| crystal | space group | case | theory | remark | result | lab value |
|---|---|---|---|---|---|---|
| 2H-tungsten disulfide | P6₃/mmc | Ta-H pair (Ta_W–Hᵢ) | HSE06 | - | complex binding energy for Fermi level at the valence band maximum (> 0 is attractive) 0.81 eV; complex binding energy for Fermi level in the middle of the gap (> 0 is attractive) 0.81 eV; complex binding energy for neutral pair from neutral constituents (> 0 is attractive) 1.83 eV | - |
| Pt₂Cr | I4/mmm | - | r2SCAN | - | atomic volume 14.5 Å³ per atom | - |
| Sn₂Ca₄N | I4₁/amd | - | r2SCAN | - | density of states at the Fermi energy including spin-orbit interaction 0.49 per eV per atom | - |
| CuAg₂HF₆ | Pmn2₁ | - | r2SCAN | - | E_hull 46 meV atom⁻¹; atomization energy per atom 3.21 eV atom⁻¹; D_calc 5.02 g/cm^3 | - |
| PaLa₂K₃Se₆ | C2/m | - | r²SCAN+rVV10 | - | mean net atomic charge of K from Bader analysis 0.80 e; mean net atomic charge of La from Bader analysis 1.79 e; mean net atomic charge of Pa from Bader analysis 2.01 e; mean net atomic charge of Se from Bader analysis -1.33 e | - |
| tetragonal barium carbide | I4/mmm | - | r2SCAN | - | E_hull 51 meV atom⁻¹; atomization energy per atom 5.84 eV atom⁻¹; D_calc 3.86 g/cm^3 | density 3.895 g/cm³ (tetragonal, X-ray) |
| In3Ga3AlAs7 | R3m | - | SevenNet-l3i5 (machine-learned potential) | - | formation energy from the elements -0.30 eV atom⁻¹ | - |
| ZrCu₃K₂F₁₂ | C2 | - | r²SCAN+U | - | atomic volume 16.5 Å³ per atom | - |
| 21.2Nb₂O₅·8.5TiO₂·70.3TeO₂ glass | - | - | r²SCAN+rVV10 | a learned potential made the glass | Cahill-Pohl lower limit to the thermal conductivity at room temperature 0.70 W/m-K; Cahill-Pohl minimum thermal conductivity at high temperature 0.75 W/m-K; longitudinal sound velocity 3.72 km/s; S-wave velocity 2.17 km/s | - |
| BeBiCsTe₃ | P2₁/m | - | r²SCAN+rVV10 | - | E_hull 41 meV atom⁻¹; atomization energy per atom 3.06 eV atom⁻¹; D_calc 5.50 g/cm^3; E_form (SOC) -0.562 eV atom⁻¹ | - |
| copper aluminum disulfide | P6₃/mmc | - | PET-OMat-S (machine-learned potential) | - | atomic volume 18.9 Å³ per atom | CuAlS2 (I-42d): volume 18.57 Å³/atom (diffraction) |
| Ru₂W₃Ta | Cmm2 | - | r2SCAN | - | D_calc 16.68 g/cm^3; mean nearest-neighbour distance 2.661 Å; cell length a 3.275 Å; unit-cell edge length b 4.378 Å; c 12.98 Å; average distance from the Ru site to the atoms in its nearest-neighbour shell 2.794 Å | - |
| In₂ScBiS₆ | P2₁/m | no spin | r²SCAN+rVV10 | - | bulk elastic modulus 64 GPa | - |
| cubic perovskite sodium tantalate | - | - | r²SCAN+SOC | - | spin-splitting strength α in the conduction band 0.00 eV Å | - |
| 6H-SiC (0001̄)–ScAl₃ interface | - | - | r²SCAN with HSE06 band edges | this method failed its lab check | n-type Schottky barrier height 0.93 eV; p-type Schottky barrier height 1.98 eV | - |
| Pt₂Ta₃Ti₃ | Pmm2 | - | r2SCAN | metallic, and in good metals electrons carry most of the heat | B/G ratio 1.89; longitudinal speed of sound 5.11 km/s; sound velocity v_T (shear mode) 2.85 km/s; mean acoustic wave velocity 3.17 km/s; Debye temperature (Θ_D) 371 K; minimum phonon thermal conductivity 0.93 W/m-K | - |
| PbCl2-type barium bromide chloride | Pnma | - | r²SCAN+rVV10 | - | conduction-band density-of-states effective mass 0.87 m_0; effective conduction band density of states (300 K) 2e+19 cm^-3; energy separation to the next conduction band 0.31 eV; m_h* 2.6 m_0; hole density-of-states effective mass 10 m_0; VB effective density of states at room temperature 8.2e+20 cm^-3 | - |
| Bi₂Ir | P2₁/c | - | r²SCAN+rVV10 | - | mean net atomic charge of Ir from Bader analysis -0.77 e; mean net atomic charge of Bi from Bader analysis 0.38 e | - |
| SnClF | Pnma | - | r²SCAN+rVV10 | - | m_h* along c 3.0 m_0; m_h* (∥ a) 3.9 m_0; hole mass along the b-axis 15 m_0 | - |
| Mo₄La₃O₁₆F | P1̄ | substitutional Zr on the La site, site 2i at 0.22 0.72 0.38 | HSE06 | further charges may be stable | (+1/0) thermodynamic transition level above the valence band edge 4.32 eV; donor ionization energy (+1/0) 0.77 eV | - |
| PdSrO₂ | Cmcm | - | r2SCAN | - | conduction-band density-of-states effective mass 4.2 m_0; effective conduction band density of states (300 K) 2.1e+20 cm^-3; energy separation to the next conduction band 0.13 eV; m_h* 1.3 m_0; hole density-of-states effective mass 11 m_0; VB effective density of states at room temperature 9.3e+20 cm^-3 | - |
| WLi₄O₅ | P1̄ | Li interstitial | DD-RSH-CAM | further charges may be stable | (+1/0) thermodynamic transition level above the valence band edge 5.26 eV; donor ionization energy (+1/0) 1.38 eV | - |
| ZrGe₂ (001) (Cmcm) deposited on RuAl₂ (111) (Fddd) | - | - | r²SCAN+rVV10 | this method failed a lab check: work of separation | work per unit area to separate the interface into two free surfaces 2.12 J/m^2 | - |
| GaNiTm | Pnma | - | r2SCAN | - | superconducting Tc at mu* = 0.10 in the absence of 4f moments 1.1 K; superconducting Tc at mu* = 0.16 in the absence of 4f moments 0.28 K | - |
| Al₄YN₅ | Cmc2₁ | - | r2SCAN | - | net magnetization 0.00 μB/atom | - |
| Al₅In₂P₃As₄ | R3m | - | HSE06 | - | calculated largest gap near E_F 1.928 eV; calculated ε(lowest unoccupied) − ε(highest occupied) 1.928 eV | - |
| FrMoF4 | P4/mbm | - | r²SCAN+U | - | ab-plane hole mass 47 m_0; m_h* along c 23 m_0 | - |
| BiSO | I4/mmm | - | SevenNet-0 (machine-learned potential) | - | minimum optical phonon frequency ω_min at the Γ point (imaginary modes negative) 57.85 1/cm | - |
| ZrGeO4 | I41/a | Ge on Zr's site | HSE06 | further charges may be stable | (+4/0) thermodynamic transition level above the valence band edge 1.09 eV; (+4/0) thermodynamic transition level below the conduction band edge 4.69 eV; (0/−2) thermodynamic transition level above the valence band edge 3.65 eV; (0/−2) thermodynamic transition level below the conduction band edge 2.13 eV | - |
| GaRh₄V₃ | P2₁ | - | r2SCAN | - | net magnetization 0.00 μB/atom | - |
| Hg₃CuPd₅ | I4mm | pair: Cu Pd | PET-MAD, in a cluster expansion on structures that the potential relaxed and DFT didn't | - | order–disorder transition temperature from an MLIP-based cluster expansion 2320 K; proportion of antisites at 1000 K predicted by a cluster expansion of machine learning interatomic potential energies 3.6 %; E_ord (MLIP-CE) 67 meV atom⁻¹ | - |
| UNd₂Ca₃N₆ | C2/m | - | r2SCAN | 4f levels left out | E_hull 8 meV atom⁻¹; D_calc 6.42 g/cm^3 | - |